DFT results

Rh2HfAl in Fm-3m by r²SCAN => mean imaginary relative permittivity ε″ due to interband transitions in the 800–2500 nm range 13.2, ⟨σ$_{abs}$⟩/V over the 700–1350 nm band for a small sphere in H₂O 6.5 μm² per μm³, ⟨σ$_{abs}$⟩/V over the 400–700 nm band for a small sphere in H₂O 12.6 μm² per μm³
TaAlRu$_{2}$ in No. 123 by r²SCAN => formation enthalpy -0.75 eV per atom
NaAlB$_{2}$O$_{5}$ in No. 1 by r²SCAN+rVV10 => net magnetic moment μ 0.00 Bohr magnetons per atom
Tl$_{3}$Pb in No. 221 by PBEsol, fully quasi-harmonic => fully quasi-harmonic average linear thermal expansivity at 300 K using the PBEsol functional 35.6 ppm/K
ZrN$_{2}$ in No. 140 by r²SCAN => mass density 6.57 g/cm³, decomposition energy ΔE$_{d}$ (compound minus competing phases) 458 meV per atom, E$_{coh}$ 6.04 eV per atom, DOS(E$_{F}$) 0.13 per eV per atom
VTa2C3 in P-3m1 by r²SCAN => mass density 11.87 g/cm³, average nearest-neighbor distance 2.173 angstrom, length of lattice vector a 3.107 angstrom, unit-cell parameter c 7.514 angstrom, mean distance between the vanadium site and the 6 closest atoms 2.140 angstrom
alpha-CsCl in No. 221 by GGA-PBEsol => length of lattice vector a 4.063 angstrom, mass density 4.168 g/cm³, average nearest-neighbor distance 3.519 angstrom, average distance between Cl and its 8 nearest neighbours 3.519 angstrom [measured: a = 4.11 Å (CsCl type, form stable below 445 C), density = 3.988 g/cm³ (CsCl type)]
CsAu$_{3}$Sb$_{2}$ in No. 166 by r²SCAN => formation enthalpy -0.24 eV per atom
MnNb$_{2}$O$_{6}$ in No. 12 by r²SCAN+U => volume per atom 12.7 Å³/atom [measured: MnNb2O6 (Pbcn): volume = 11.73 Å³/atom (diffraction)]
HfGeTe$_{4}$ in No. 31 by HSE => theoretical E$_{g}$^dir 1.09 eV
P in No. 194 by optB86b-vdW => volume per atom 14.9 Å³/atom [measured: P (Cmce): volume = 19.03 Å³/atom (293 K, diffraction)]
In$_{2}$TeBr in No. 166 by r²SCAN => minimum plasma energy over polarizations 3.47 eV, solar absorptance of a flat surface 60 %, −ε′/ε″ (633 nm) 0.00, reflectance at 633 nm 27 %
CdZn$_{2}$S$_{2}$Se in No. 119 by PET-OMat-S (machine-learned potential) => lattice thermal conductivity at 300 K, averaged over x, y and z 11.80 W/(m K), lattice contribution to the thermal conductivity normal to the c axis at 300 K 12.70 W/(m K), average lattice thermal conductivity of the isotopically pure crystal at 300 K 12.27 W/(m K)
rock-salt ScP in No. 225 by PW91 => density of states N(E) averaged over approximately E$_{F}$ ± 0.2 eV 0.128 states/eV per atom
RbAg$_{5}$Se$_{3}$ in No. 125 by r²SCAN+rVV10 => volume per atom 22.2 Å³/atom [measured: volume = 22.83 Å³/atom (diffraction)]
Ba$_{2}$AcPaO$_{6}$ in No. 148 by HSE => theoretical band-gap energy 5.16 eV